Simulation summary

DFT-r2SCAN run on intermetallic La4RuPt (space group C2/c, No. 15), 99Ru Mössbauer effect finished: isomer shift against Ru metal (Ru) = 0.32 mm/s, quadrupole coupling (Ru) = 0.27 mm/s, field gradient Vzz (Ru) = 3.50 ×10²¹ V/m², field gradient's asymmetry (Ru) = 0.00
DFT-r2SCAN run on As4FeSi4 (space group P1, No. 1) (remark: signs depend on the cell's orientation) finished: piezoelectric strain coefficient (d21) = -0.5 pC/N, piezoelectric strain coefficient (d22) = 0.5 pC/N, piezoelectric strain coefficient (d23) = 0.4 pC/N, piezoelectric strain coefficient (d24) = -0.1 pC/N, piezoelectric strain coefficient (d25) = 0.5 pC/N, piezoelectric strain coefficient (d26) = 0.6 pC/N
PBEsol+DMFT run on intermetallic Sc4PtCo2Ga (space group R-3m, No. 166) finished: largest lasting moment of a d shell in the paramagnet = 0.677 μB, largest instantaneous moment of a d shell = 1.554 μB, mass enhancement of the quasiparticles = 2.040
DFT-HSE06 run on B6F2O11Sr3 (space group P21, No. 4), oxygen-site chlorine, site 2a at 0.05 0.48 0.45 finished: transition level above valence band (+1/-1) = 4.77 eV, transition level below conduction band (+1/-1) = 2.48 eV
DFT-r2SCAN run on intermetallic Sc4NiPt3 (space group Pmmm, No. 47) finished: colour CIELAB (L*) = 74, colour CIELAB (a*) = 0.00, colour CIELAB (b*) = 28, colour CIELAB (C*) = 28
r2SCAN+rVV10 with HSE06 band edges run on Ag (110) on an As2Se3 (010) substrate (remark: this method failed a lab check: a barrier's change between two metals on one substrate) finished: electron barrier = 0.862 eV, hole barrier = 1.10 eV
DFT-r2SCAN run on KBH4 (space group P42/nmc) finished: electron mass (in the ab plane) = 0.68 m_e, electron mass (along c) = 0.62 m_e
DFT-HSE06 run on potassium niobium oxide (KNb3O8) (space group Cmcm, No. 63) finished: highest phonon at Γ with LO-TO splitting = 1028 cm⁻¹
DFT-HSE06 run on W3Mo3Al2 (space group Pmm2) finished: energy of formation = -0.15 eV/atom
DFT-r2SCAN run on hafnium zirconium carbide (HfZr2C3) (space group C2/m, No. 12), dilute Cu impurity finished: heat of solution of Cu = 1.92 eV, heat of solution of Cu at saturation = 1.95 eV, change of volume by one atom of Cu = 10.1 Å³, excess of the heat at saturation over that from the element = 0.03 eV
DFT-r2SCAN run on cristobalite-like BO4P finished: band gap's slope at 300 K = -0.89 meV/K, band gap's zero point shift = -1042 meV, band gap's shift at 300 K = -1176 meV, band gap's change from 0 to 300 K = -134 meV, mean electronic permittivity = 2.50; vs measured: electronic permittivity = 2.7 (tetragonal I-4, single crystal, in the basal plane, 300 K, FTIR reflectivity)
r2SCAN+U run on cobalt vanadium oxide (CoVO4) (space group C2/m, No. 12) finished: highest phonon frequency = 1041 cm-1, highest longitudinal phonon frequency at gamma = 1041 cm-1, mean phonon frequency = 453 cm-1, Debye temperature of the mean phonon frequency = 869 K, widest phonon gap = 88 cm-1, zero point energy = 84.3 meV/atom
PET-OMAD-S (machine-learned potential) run on Pb4S3Se2Sn (space group I4/mmm, No. 139) finished: energy of formation = -0.51 eV/atom
r2SCAN+rVV10 run on MgF2 (100) with a Na (100) overlayer, coincidence cell 4 (remark: this method failed a lab check: work of separation) finished: work of separation = 0.324 J/m²
HSE06 with spin–orbit coupling run on barium gallium oxide (BaGa2O4) (space group P6322, No. 182), CB electrons finished: highest power factor over relaxation time (300 K) = 2.6 ×10¹⁰ W/(m K² s), highest power factor over relaxation time (600 K) = 7.1 ×10¹⁰ W/(m K² s), highest power factor over relaxation time (900 K) = 13 ×10¹⁰ W/(m K² s)
BLYP run on intermetallic Ru7Ir (space group Fmm2, No. 42) finished: density of states within about 0.2 eV of the Fermi level = 0.800 states/eV per atom